DFT results

Calculations on octafluoronaphthalene (C₁₀F₈) with r2SCAN+D3(BJ) (remark: doubtful: the cell may not be fully relaxed) yield a cell parameter a of 9.130 Å, a b of 6.081 Å and a β (conventional cell) of 116.7 deg. With r2SCAN with HSE06 band edges, we obtain for Ni on Cu's site in BaCu2Se2 [Pnma] (site 4c at 0.08 0.25 0.46) a (0/+1) defect level above the top of the valence band of 0.50 eV, a (0/+1) defect level below the bottom of the conduction band of 1.19 eV, a (−1/0) defect level above the top of the valence band of 1.14 eV and a (−1/0) defect level below the bottom of the conduction band of 0.55 eV. With LDA, we obtain for TaCrIr6 [P4/mmm] a net magnetic moment μ of 0.15 μB per atom. With r2SCAN+rVV10, we obtain for a Pm3̄m KTaO₃(110)/I4̄2d CuInSe₂(110) stack an ideal work of separation of 0.909 J m-2, a shortest interatomic distance across the interface of 2.20 Å and an interfacial dipole shift of -0.622 eV. Calculations on V2GaC [P63/mmc] with r²SCAN yield an ε1 at 633 nm of 11 and an optical dielectric constant (imaginary part, 633 nm) of 18. With PBEsol, we obtain for trigonal Pt₂Au [P3̄m1] a basal-plane ρe-ph at 300 K of 8.503 μΩ-cm, a c-axis resistivity due to electron-phonon scattering at 300 K of 9.421 μΩ-cm, an EPC constant λ of 0.386 and an electron mean free path at 300 K of 8.514 nm. With r2SCAN+rVV10 with HSE06 band edges, we obtain for the point defect V_Cd in tetragonal AgCd₂InSe₄ [I4̄2m] (remark: further charges may be stable) a number of unpaired electrons (q = -1) of 1 and a number of unpaired electrons (q = -2) of 0.00. With r2SCAN+rVV10, we obtain for trigonal Mg₂Al₂S₅ [P3̄m1] a modulus of rigidity of 27 GPa and a Young's modulus of 67 GPa. Calculations on hexagonal lanthanum magnesium hexaluminate (LaMgAl₁₁O₁₉) [P6₃mc] with r²SCAN yield a bulk modulus B0 of 207 GPa. With LDA, we obtain for In4GaAsBi4 [Imm2] a formation energy from the elements of -0.01 eV/atom. With r2SCAN+rVV10, we obtain for monoclinic C₇H₆AgN₅ [P2₁/c] a stiffness matrix element C44 of 3.1 GPa, a stiffness matrix element C55 of 18.0 GPa, a stiffness matrix element C66 of 2.6 GPa, a stiffness matrix element C15 of 6.7 GPa, a stiffness matrix element C25 of -1.8 GPa and a stiffness matrix element C35 of -16.6 GPa. Calculations on tetragonal ScHfCoZn [P4mm] (↑↓↑↓ spin stacking of (100) planes) with r²SCAN (remark: doubtful: it includes the strain energy of another functional's geometry) yield an energy relative to the ferromagnetically initialized state of 69.51 meV per Co atom. With PBE0, we obtain for tetragonal MgCdZn₂Te₄ [P4̄m2] a theoretical E_gap of 2.78 eV. With optB88-vdW, we obtain for tetragonal ZrAu₂ [I4/mmm] a formation energy from the elements of -0.64 eV/atom. Calculations on tetragonal rubidium perrhenate (RbReO₄) [I4₁/a] (biaxially strained by +3% in the (100) plane) with GW (G0W0@PBE) yield a theoretical E_gap of 7.27 eV. With HSE06, we obtain for cubic MgTiRhAl [F4̄3m] a theoretical E_gap of 1.12 eV. With r²SCAN, we obtain for tetragonal Ti₄NiZn₅ [P4/mmm] a net magnetic moment μ of 0.00 μB per atom. With r²SCAN, we obtain for Sc6BiAs2P3 [C2/m] a DOS at EF of 0.14 per eV per atom. Calculations on the Mg_Si–Mg_Si pair in beta-trisilicon tetranitride with HSE06 (remark: the host may rearrange around Mg_Si–Mg_Si(+1); a lower state of Mg_Si–Mg_Si(+1) may be missing) yield a pair binding energy (energy released on pairing) for Mg_Si⁰ + Mg_Si⁰ + h⁺ → (Mg_Si–Mg_Si)⁺¹ of 1.88 eV. Calculations on Ag2TeBr6 [R-3] with HSE06+D3(BJ) yield a theoretical E_gap of 2.93 eV. Calculations on orthorhombic ordered TiI₂.₅Br₀.₅ [Amm2] (biaxially strained by +1% in the (001) plane) with r2SCAN+D3(BJ) yield an average volume per atom of 35.2 Å³ per atom. With PET-MAD-S 1.6 (machine-learned potential), we obtain for Ba4ZnBi5 [C2/m] a polycrystalline shear modulus in the Voigt-Reuss-Hill approximation of 15.35 GPa, a VRH-averaged elastic modulus E of 39.57 GPa, a Poisson's ratio (Hill) of 0.289, a longitudinal sound speed in the polycrystalline material of 2.668 km/s, a vt (polycrystal) of 1.454 km/s and a ΘD (elastic) of 143.7 K. As measured, Cd(OH)2 (P-3m1) has a bulk modulus of 37.6 GPa (powder, 300 K, X-ray diffraction in a diamond anvil cell). With r²SCAN, we obtain for Cd(OH)2 [Cm] a bulk modulus B0 of 64 GPa. With r²SCAN, we obtain for Ir2Si3Te3 [R-3] a modulus of rigidity of 77 GPa and a Young's modulus of 189 GPa.